DFT-r2SCAN run on TlVOF4 (P4, No. 75) finished: volume = 16.6 Å³/atom
DFT-r2SCAN run on Mg2PtZn (Fm-3m, No. 225) finished: magnetic moment = 0.00 μB/atom
DFT-PBEsol run on Li3Pd4Pb (P4/mmm) finished: resistivity at 300 K = 7.7 μΩ cm
r2SCAN+U run on Ca2TiTcO6 (P2_1/c, No. 14) finished: magnetic moment = 0.00 μB/atom
r2SCAN+U+rVV10 run on Cs2MnCl4 (dicesium manganese tetrachloride) (I4/mmm, No. 139) finished: density = 3.51 g/cm³, energy above competing phases = -3 meV/atom
DFT-r2SCAN run on TiP-type zirconium monoarsenide finished: phonon-limited resistivity at 300 K along the best direction in r2SCAN = 32.29 μΩ cm, ratio of the highest to the lowest resistivity by direction in r2SCAN = 1.61, phonon-limited resistivity at 77 K by Ziman's formula in r2SCAN = 5.30 μΩ cm, rise of the phonon-limited resistivity with temperature at 300 K in r2SCAN = 0.37 % per K, Drude lifetime of the electrons at 300 K in r2SCAN = 15.2 fs, plasma energy in r2SCAN = 2.95 eV
DFT-PBEsol run on rutile tin(IV) oxide, ε_biax = -1.6% in the (001) plane finished: calculated band gap = 0.98 eV [observed: unstrained SnO2 (P42/mnm): band gap 3.3 eV (powder, diffuse-reflectance absorption edge)]
r2SCAN+rVV10 run on RbNaNi2F6 (Amm2, No. 38) finished: formation energy = -2.60 eV/atom
r2SCAN+rVV10 run on CaCl2 (calcium dichloride) (P4_2/nmc, No. 137) finished: density = 2.49 g/cm³, energy above competing phases = 41 meV/atom, cohesive energy = 4.38 eV/atom [observed: CaCl2 (Pnnm): cohesive energy 1217.4 kJ/mol (298 K, enthalpy of atomisation at 298.15 K); CaCl2 (hydrophilite, Pnnm): density 2.15 g/cm³]
r2SCAN+rVV10 run on KCuAu4S3 (Ibam, No. 72) finished: density = 8.28 g/cm³, energy above competing phases = 100 meV/atom, cohesive energy = 3.56 eV/atom
DFT (LDA) run on GeSiO4 (P21), +2% biaxial strain in the (001) plane finished: calculated band gap = 4.14 eV
DFT-PBE run on TaPt (P4/mmm) finished: shear modulus = 117 GPa, Young's modulus = 303 GPa
PBEsol, quasi-harmonic to first order run on LuCuAs2 (P4/nmm) finished: mean linear thermal expansion at 300 K by PBEsol = 14.1 10⁻⁶/K, mean linear thermal expansion from 300 to 1000 K by PBEsol = 14.6 10⁻⁶/K, mean Grüneisen parameter at 300 K by PBEsol = 1.85, thermal pressure coefficient at 300 K by PBEsol = 4.26 MPa/K
DFT-r2SCAN run on TaAlRu2 (P4/mmm) finished: density of states within about 0.2 eV of the Fermi level = 0.201 states/eV per atom, mean Fermi velocity = 4.939 10⁵ m/s, Drude plasma energy (mean over directions) = 3.432 eV, Drude plasma energy (in the basal plane) = 3.834 eV, Drude plasma energy (along c) = 2.437 eV, resistivity times mean free path, ρλ (mean over directions) = 28.15 10⁻¹⁶ Ω m²
DFT-r2SCAN run on YHfTaO6 (Pc, No. 7) finished: calculated least direct gap = 4.48 eV
DFT-r2SCAN run on TiRhAl2 (P4/mmm, No. 123), constrained to the TiAgAl2 lattice finished: lowest optical phonon at the zone centre (negative if imaginary) = 92.80 cm⁻¹